At the DFT-r2SCAN level, F6 Nb1 Zr1 in Fm-3m shows a largest atomic magnetic moment of 1.51 Bohr magnetons, a saturation magnetization of 0.00 T and an energy by which FM order is favored over the best competing order of -17 meV per magnetic atom. According to DFT-PBE, rock-salt ScSb has a volume per atom of 25.7 Å³/atom. As measured, it has a volume of 25.05 Å³/atom (diffraction). According to r2SCAN+D3, MgF2·5H2O in Pbcn has a volume per atom of 8.2 Å³/atom. At the r2SCAN with spin-orbit coupling in second variation level, Br4 I2 Rb2 Re1 in I4/m shows a μ_orb of the most magnetic atom (r2SCAN) of -0.053 Bohr magnetons. At the PET-OMat-S+D3(BJ) (machine-learned potential) level, a sheet of BiSbTe3 in R3m (1 layer) shows an energy of cleavage of 0.39 J/m^2. According to DFT-HSE06, Mo1 O8 V2 in P1 has a calculated smallest direct gap of 4.31 eV. At the GFN1-xTB (tight binding) level, rock-salt TiN in Fm-3m (+1.6% uniaxial strain along [111]) shows a strain energy per atom of 2.160 meV atom⁻¹ and an axial stress under uniaxial loading (tensile positive) of 4.224 GPa. According to DFT-r2SCAN, Cd1 Co2 Mn3 O8 in C2/m has a largest atomic magnetic moment of 3.25 Bohr magnetons, a saturation magnetization of 0.38 T and an energy by which FM order is favored over the best competing order of -96 meV per magnetic atom. At the vdW-DF-cx level, F2 H1 Li1 in R-3m shows a formation energy per atom of -2.35 eV atom⁻¹. Measurements on it find a formation enthalpy of -945.3 kJ/mol (298 K). According to DFT-HSE06, NaBeP in P4/nmm has a calculated energy gap of 2.22 eV. According to DFT-r2SCAN, Ba1 P2 Pd2 in I4/mmm has a solar absorptivity of a planar surface of 47 %, a LSPR quality factor −ε′/ε″ (λ = 633 nm) of 0.03, a power reflection coefficient at 633 nm of 40 %, a visible light transmittance of a film 10 nm thick of 56 %, a ΔR between polarizations at 633 nm of 15 points and a ratio of the second-largest to the largest principal plasma energy of 1. At the DFT-PBE level, Zr2CrCd3 in Pc shows a crystal density of 7.35 g/cm^3, an energy relative to competing phases of 250 meV atom⁻¹, an E_coh per atom of 2.98 eV atom⁻¹ and a total DOS at the Fermi energy of 0.65 per eV per atom. At the DFT-PBE level, L12-ordered CoPt3 shows a magnetic moment of 0.00 μB/atom. Measurements on it find a saturation moment per atom of 0.61 μB. According to VASP (PBEsol), GaSe, doped with 10^17.5 cm⁻³ Cd, grown at 600 °C with anion share 0 has a decimal logarithm of the hole number density per cubic centimetre of 5.648, an acceptor energy level of 0.0635 eV and a dopant chemical potential relative to saturation of -0.185 eV. At the DFT-r2SCAN level, Cd1 Fe2 O6 Sr1 in P21 shows a largest atomic magnetic moment of 3.47 Bohr magnetons, a saturation magnetization of 0.00 T, a magnitude of the spin polarization at the Fermi level of 0.0 % and an energy by which FM order is favored over the best competing order of -8 meV per magnetic atom. At the r2SCAN+rVV10 level, UTiPN in P4/nmm shows a formation energy per atom of -1.39 eV atom⁻¹. According to DFT-PBE, Nd1 Sb4 Ti3 in Fmmm has a crystal density of 7.15 g/cm^3, an energy relative to competing phases of -35 meV atom⁻¹ and a total DOS at the Fermi energy of 0.39 per eV per atom. At the r2SCAN+U level, Ni8O9 in C2/m shows a crystal density of 6.32 g/cm^3 and a total DOS at the Fermi energy of 0.182 per eV per atom. At the DFT-r2SCAN level, Co1 O2 Pt1 in R-3m (+4.5% biaxial strain in the (0001) plane, other dimensions held) shows a DOS near E_F (about ±0.2 eV) of 0.105 states/eV per atom, a Drude plasma energy ħω_p averaged over directions of 4.503 eV, an intraband plasma energy for polarisation parallel to the basal plane of 5.514 eV, an orientationally averaged ρλ figure of merit of 23.75 10⁻¹⁶ Ω m², a basal-plane ρλ of 15.84 10⁻¹⁶ Ω m² and a strain energy per atom of 63.16 meV atom⁻¹. According to DFT-HSE06, Ba3 N1 P1 in Pm-3m has a calculated smallest direct gap of 0.68 eV. At the DFT-r2SCAN level, Li2CuSn2 in I41/amd shows a formation energy per atom of -0.32 eV atom⁻¹. At the DFT-r2SCAN level, K2Pt2Bi in Immm shows a crystal density of 8.13 g/cm^3, an E_coh per atom of 3.34 eV atom⁻¹ and a total DOS at the Fermi energy of 0.64 per eV per atom. According to DFT-PBEsol, Ir1 Mg1 Pt1 Si2 in P4/nmm has a crystal density of 9.75 g/cm^3 and a total DOS at the Fermi energy of 0.33 per eV per atom. According to DFT-PBE, B2 Be1 Ca1 Rh2 in Cmmm has a volume per atom of 11.7 Å³/atom.